Computed values

In experiments on unstrained ScVO4 (I41/amd), the optical gap is 3.49 eV (77 K, lowest band of the luminescence excitation spectrum).
Q: What does DD-r2SCANH give for scheelite-type ScVO4 in I41/a (+1.5% biaxial strain in the (001) plane, other dimensions held)?
A: The calculated lowest direct band-gap energy E_dir is 4.359 eV.

Task: estimate the DD-RSH-CAM result for SrPbMo2O8 in I-4.
Answer: calculated lowest direct band-gap energy E_dir 5.763 eV

Q: What does HSE06+D3 give for monoclinic GeF₄ in No. 15?
A: The calculated lowest direct band-gap energy E_dir is 8.342 eV.

When MgZn3Te4 (alloy, F-43m) is measured, the band gap is 2.4 eV (UV-vis-NIR transmittance).
Q: What does HSEsol+SOC give for monoclinic MgZn₃Te₄ in No. 6?
A: The calculated lowest direct band-gap energy E_dir is 1.858 eV.

Experiment gives LaAlO3 (R-3c) a band gap of 5.6 eV (perovskite).
Task: estimate the HSE result for rhombohedral LaAlO₃ in No. 167.
Answer: calculated lowest direct band-gap energy E_dir 5.548 eV

Task: estimate the HSE06@PBE result for trigonal Ga₂Al₂Se₃S in No. 156.
Answer: calculated lowest direct band-gap energy E_dir 2.264 eV

Task: estimate the HSE result for monoclinic Li₂MgTiSe₄ in No. 10.
Answer: calculated lowest direct band-gap energy E_dir 0.690 eV and directionally averaged hole effective mass (harmonic mean) 0.354 m0

Q: What does DD-RSH-CAM give for tetragonal ZnAl₂S₄ in No. 111 (on the lattice of ZnAl2Se4)?
A: The calculated lowest direct band-gap energy E_dir is 3.861 eV.

Q: What does HSE give for rhombohedral Sr₂NCl in No. 166?
A: The calculated lowest direct band-gap energy E_dir is 2.928 eV.

Task: estimate the SCAN0 result for trigonal KAlO₂ in No. 164.
Answer: calculated lowest direct band-gap energy E_dir 7.485 eV

Experiment gives bulk HgSe (F-43m) a band gap of 0.0 eV (zero-gap material).
Q: What does mTASK give for orthorhombic HgSe(100) surface in No. 31 (15.8 Å film)?
A: The calculated lowest direct band-gap energy E_dir is 0.994 eV.

Q: What does GW (G0W0 from r2SCAN) give for orthorhombic Na₂TlPO₄ in No. 44?
A: The calculated lowest direct band-gap energy E_dir is 5.479 eV.